First-principles data

Compound  Space group  System  experiment  Functional  Remark  Result
rhombohedral MoS2  -  2 GPa  MoS2 (R3m) at ambient pressure: volume 17.68 Å³/atom (diffraction)  GFN1-xTB (tight binding)  doubtful: it relaxed to a cell whose proportions differ from the given one's by over 8%  volume 17.2 Å³/atom
GeHfSe  P4/nmm, no. 129  -  -  PBEsol + SOC  -  plasma energy 2.5 eV; root mean square Fermi speed 0.57 ×10⁶ m/s; states of both spins at Fermi level 0.13 per eV per atom; electron phonon coupling lambda 0.14; transport electron phonon coupling 0.15; phonon energy below which half of the transport coupling lies 20 meV
eta carbide (CFe2)  -  -  -  r2SCAN meta-GGA  -  reflectance (450 nm) 49 %; reflectance (550 nm) 50 %; reflectance (633 nm) 52 %; reflectance (650 nm) 53 %
Zr3TiC2Ge2  P3m1  -  -  PET-MAD-S 1.6 (machine-learned potential)  -  volume 15.7 Å³/atom